DFT results

[r2SCAN] Ag2PdSe (Cmcm, orthorhombic): lattice constant a = 8.158 Å, unit-cell parameter b = 6.230 Å, c-axis length = 5.841 Å, density = 8.976 g/cm^3, average nearest-neighbor distance = 2.552 Å, smallest first-neighbour distance of palladium = 2.436 Å
[optB86b-vdW] BaS2Sn (P21/c, monoclinic): lattice constant a = 6.099 Å, unit-cell parameter b = 12.125 Å, c-axis length = 6.246 Å, angle between the a and c axes = 96.89 ° [observed: a = 6.092, b = 12.162, c = 6.246 Å (monoclinic, P21/c setting, powder XRD, on the paper's own axes)]
[PBEsol] CoNiPt (P-6m2, hexagonal): lattice constant a = 4.043 Å, c-axis length = 2.586 Å, density = 14.19 g/cm^3, average nearest-neighbor distance = 2.418 Å, mean nearest-neighbour (NN) distance of cobalt for a coordination number of 11 = 2.562 Å
[vdW-DF-cx] AlRe2 (I4/mmm, tetragonal): lattice constant a = 2.977 Å, c-axis length = 9.596 Å [observed: a = 2.98, c = 9.58 Å (powder)]
[r²SCAN+rVV10] MoTe8VW2 (P3m1, trigonal), (0001)-plane biaxial strain: -1.5%: lattice constant a = 3.507 Å, c-axis length = 28.56 Å, density = 8.383 g/cm^3, average nearest-neighbor distance = 2.710 Å, smallest first-neighbour distance of molybdenum = 2.716 Å, longest center-to-vertex distance in the Mo coordination polyhedron = 2.717 Å
[r2SCAN] Co3GeIrSi3 (R3, rhombohedral): lattice constant a = 6.379 Å, c-axis length = 7.921 Å, density = 9.386 g/cm^3, average nearest-neighbor distance = 2.340 Å
[SCAN] AgI3O9Pd (P-1, triclinic): lattice constant a = 7.306 Å, unit-cell parameter b = 8.071 Å, c-axis length = 8.467 Å, unit-cell parameter α = 63.28 °, angle between the a and c axes = 76.59 °, lattice angle γ = 82.71 °
[r2SCAN] Fe12O19Sr (P63/mmc, hexagonal): lattice constant a = 5.860 Å, c-axis length = 22.975 Å [observed: a = 5.864, c = 23.03 Å (magnetoplumbite (M-type), 298 K)]
[r2SCAN] ordered Ta0.5Nb0.5C (P-3m1, trigonal), O-for-C substitution (next to 4 Nb and 1 Ta), with 6.25% oxygen: lattice constant a = 3.696 Å, c-axis length = 8.857 Å, average distance from the dopant site to its 5 nearest neighbors = 2.215 Å, relative change in volume per atom = -0.149 %
[r2SCAN] CsHO (Cmc21, orthorhombic): lattice constant a = 4.331 Å, unit-cell parameter b = 11.41 Å, c-axis length = 4.500 Å, density = 4.477 g/cm^3, average nearest-neighbor distance = 1.642 Å, smallest first-neighbour distance of hydrogen = 0.971 Å
[HSE06] Al2F8Hf (C2/m, monoclinic), (010)-plane biaxial strain: +2%: lattice constant a = 8.583 Å, unit-cell parameter b = 6.796 Å, c-axis length = 5.279 Å, density = 4.146 g/cm^3, average nearest-neighbor distance = 1.925 Å, smallest first-neighbour distance of hafnium = 2.002 Å
[MS2] D022 Al3Nb (I4/mmm, tetragonal): lattice constant a = 3.830 Å, c-axis length = 8.593 Å [observed: a = 3.845, c = 8.601 Å (D0_22)]